Formula  Space group  Theory  Volume [Å³/atom]  expt.
AlOCl (aluminum oxychloride)  No. 59  r2SCAN  15.3  volume 16.71 Å³/atom (diffraction)
potassium niobium oxide (K5Nb3O10)  No. 160  r2SCAN  16.5  -
Na2C2O4 (sodium oxalate)  No. 71  HSE06  12.3  Na2C2O4 (P21/c): volume 11.71 Å³/atom (140 K, diffraction)
MgCd  Pm-3m  r2SCAN+rVV10  20.6  MgCd (Pmma): volume 21.31 Å³/atom (diffraction)
calcium lanthanum tin selenide (CaLa3SnSe3)  No. 221  r2SCAN+rVV10  29.9  -
silver molybdenum sulfide (Ag2MoS4)  No. 121  PBE  28.5  -
NdMnB2O8  P-1  r2SCAN+rVV10  12.9  -
LaRuRhSi2  I-4m2  r2SCAN+rVV10  17.6  -
anti-CdI2-type dititanium oxide  No. 164  r2SCAN+rVV10  12.0  -
AgCd  Pm-3m  PBEsol  18.1  volume 18.46 Å³/atom (diffraction)
vacancy-ordered double perovskite cesium hexabromotungstate(IV)  -  PBE  37.7  volume 34.34 Å³/atom (diffraction)
intermetallic CoAuAl2  No. 225  PBE  14.1  -